| formula | space group | system | theory | remark | result | experiment |
|---|---|---|---|---|---|---|
| hexagonal P4O10 | #161 | - | PBEsol | - | cell volume per atom 18 Å³/atom | volume = 14.59 Å³/atom (diffraction) |
| MgIn2TiO6 | #146 | - | r²SCAN | signs depend on the cell's orientation | r33^el 0.09 pm/V; r13^el -0.12 pm/V; r11^el -0.95 pm/V; r51^el -0.13 pm/V; r22^el -0.26 pm/V; r41^el 0.00 pm/V | - |
| Gd2MoO6 | #15 | at 600 K | r²SCAN | - | median phonon mean free path for heat conduction 9.6 nm; median group velocity of heat-carrying phonons 2.5 km/s; median relaxation time τ of the heat carriers 3.6 ps | - |
| BaMgO2 | #63 | K_Ba defect | r2SCAN with HSE06 band edges | further charges may be stable | (-1/0) acceptor level above the valence band 0.81 eV; (-1/0) acceptor level below the conduction band 3.87 eV | - |
| NaNdO2 | #141 | - | r²SCAN | - | cell volume per atom 15 Å³/atom | - |
| Ra2La2Mn4O11 | #65 | - | r2SCAN+U | - | electron band mass 0.63 mₑ | - |
| CaAc2TcO6 | #14 | - | r²SCAN | - | average spin moment per Tc atom including induced moments 3 μB | - |
| Sr2ZnGa3 | #8 | - | PBEsol | - | calculated bandgap 0.0 eV | - |
| PbCuF6 | #2 | - | r2SCAN+U | - | average QTAIM charge of Pb 2.53 e; average QTAIM charge of Cu 1.50 e; average QTAIM charge of F -0.67 e | - |
| Ba3Si2As4 | #15 | - | Boltzmann equation in r2SCAN | - | fraction of the phonon thermal conductivity carried by interband tunneling at room temperature (r2SCAN BTE) 12.51 %; κ_L,max/κ_L,min at room temperature (r2SCAN, BTE) 1.46; lowest directional κ_L at room temperature (r2SCAN, phonon BTE) 0.97 W/m-K; mean phonon Γ/ω at room temperature (r2SCAN BTE) 2.09 %; mean phonon thermal conductivity at room temperature calculated with the r2SCAN functional 1.1 W/m-K | - |
| Sr2InGa2 | #12 | (010) facet, terminated by Sr2InGa2 over Sr2InGa2 | r²SCAN | - | tensile surface stress τ averaged over in-plane directions 0.6 N/m | - |
| Pd4Au3Sb2 | #12 | - | r²SCAN | - | bulk resistivity times mean free path along the axis where the product is largest 27.5 ×10⁻¹⁶ Ω m² | - |
| K6CuSi2O8 | #2 | - | r²SCAN | - | u_rms(Si) along a at 298 K 0.098 angstrom; rms displacement of Si along the b axis at 298 K 0.097 angstrom; rms displacement of Si along c at 298 K 0.084 angstrom; u_rms(O) along a at 298 K 0.127 angstrom; rms displacement of O along the b axis at 298 K 0.123 angstrom; rms displacement of O along c at 298 K 0.109 angstrom | - |
| Cs3Tl3CaCl8 | R-3m | - | r2SCAN+rVV10 | - | hull distance 62 meV atom⁻¹; E_coh 3.42 eV atom⁻¹; crystal density 3.93 g cm⁻³; formation energy with SOC -1.909 eV atom⁻¹ | - |
| CaPbF6 | #225 | at 6 GPa | BLYP | without LO-TO splitting | highest Γ-point phonon frequency 607 cm^-1 | - |
| MgPd2Ga2 | #15 | - | r²SCAN | - | N_4d(E_F) of Pd in states/(eV·Pd atom) 0.17; N_4s(E_F) of Ga in states/(eV·Ga atom) 0.050; N_4p(E_F) of Ga in states/(eV·Ga atom) 0.30 | - |
| CaMgAgGa | #216 | (110) facet, 9.8 Å film | HSE06 | - | calculated bandgap 0.0 eV | - |
| Ni4AlGe | #26 | - | r²SCAN | - | bulk resistivity times mean free path along the axis where the product is largest 31.8 ×10⁻¹⁶ Ω m² | - |
| BaAu2 | #191 | - | r2SCAN with spin–orbit coupling | The undoped crystal's own electrons and holes change the coefficient by 10 μV/K or more up to 10²¹ per cm³ at 300 K, up to 10²¹ at 600 K and up to 10²¹ at 900 K, and the second set's often at heavier doping and lower temperature too. Those values, of which some even have their sign reversed, hang on the overlap, and on giving electrons and holes the same relaxation time. r2SCAN can close a real gap. HSE06 gives these bands no gap | Seebeck coefficient at zero doping and 300 K with 1/τ(E) ∝ DOS(E) 9 uV/K; Seebeck coefficient at zero doping and 600 K with 1/τ(E) ∝ DOS(E) 16 uV/K; Seebeck coefficient at zero doping and 900 K with 1/τ(E) ∝ DOS(E) 19 uV/K | - |
| VOF3 | #29 | - | r2SCAN+rVV10 | - | V 3d PDOS per atom integrated over occupied states 2.8; VBM-referenced center of mass of the occupied V 3d partial DOS -2.87 eV; O 2p PDOS per atom integrated over occupied states 4.4; VBM-referenced center of mass of the occupied O 2p partial DOS -1.29 eV; F 2p PDOS per atom integrated over occupied states 5.4; VBM-referenced center of mass of the occupied F 2p partial DOS -2.32 eV | - |
| Zn3CdSe4 | #38 | - | PBEsol | - | min. optical phonon freq. at Γ (imag. as negative) 17.32 cm^-1 | - |
| MgAg8Ga2 | #12 | - | r²SCAN | - | elastic stiffness constant C46 -3.9 GPa | - |
| K2FeP2O7 | #113 | - | r2SCAN+U | - | root-mean-square displacement of K along one axis at 0 K 0.061 angstrom; root-mean-square displacement of Fe along one axis at 0 K 0.048 angstrom; root-mean-square displacement of P along one axis at 0 K 0.045 angstrom; root-mean-square displacement of O along one axis at 0 K 0.065 angstrom | - |
| AgMg2InS4 | #121 | (110) facet, terminated by AgInS2 over Mg2S2, from the bulk band edges | HSE06 | - | surface electron affinity χ 4.0 eV | - |
| GaCl | #12 | - | r2SCAN+rVV10 | - | centre-to-centre layer separation in the crystal 5.28 angstrom; min. interlayer contact length 3.30 angstrom | - |
| La2NiRu | P21/m | - | r²SCAN | - | Ru 4d PDOS per atom integrated over occupied states 7.5; band center ε_4d − E_F of occupied Ru states -1.73 eV | - |
| PdGeSb | P21/c | - | HSE06 | - | bandgap calculated with spin–orbit coupling (SOC) 0.00 eV | - |
| Bi2HgB8N8 | R-3m | - | vdW-DF3-opt2 | - | magnetization M 0.0 μB/atom | - |
| Ti2PdPtCu2Al2 | P-4m2 | - | r²SCAN | - | formation energy from the elements -0.7 eV atom⁻¹ | - |
| Sc3As2 | R-3m | - | LDA | - | cell volume per atom 21 Å³/atom | Sc3As2 (Pnma): volume = 20.49 Å³/atom (diffraction) |
| La2ScIr4As3 | P-4m2 | - | r²SCAN | - | average QTAIM charge of La 1.57 e; average QTAIM charge of Sc 1.52 e; average QTAIM charge of Ir -0.96 e; average QTAIM charge of As -0.28 e | - |
| Y2Ni7Al12 | #174 | - | r²SCAN | - | bulk resistivity times mean free path along the axis where the product is largest 52.8 ×10⁻¹⁶ Ω m² | - |